caesium disulfate (Cs2S2O7) (Cm) / DFT-r2SCAN / energy of formation: -1.8 eV/atom
Hf2SnSe5 (Pmmn) / r2SCAN+rVV10 / volume: 30 Å³/atom
La4Cr3Ru3O18 (P-3) / DFT-r2SCAN / energy above competing phases: 56 meV/atom
FeAlSb2O8 (P2/m) / r2SCAN+U / density: 5.90 g/cm³ / energy above competing phases: 10 meV/atom
Sc3Co (Cmcm) / DFT-PBEsol / volume: 19 Å³/atom
Fe2GeO5 (I4_1/amd) / DFT-r2SCAN / energy of formation: -1.6 eV/atom
MgZnO2 (P-6m2), uniaxial strain ε = -1% along [1-100] / PET-OMat-S (machine-learned potential) / energy relative to the unstrained cell: 0.343 meV/atom / uniaxial stress, positive in tension: -0.959 GPa
A15 V3Sb / PET-OMat-S (machine-learned potential) / volume: 15 Å³/atom; vs expt.: volume 15.07 Å³/atom (diffraction)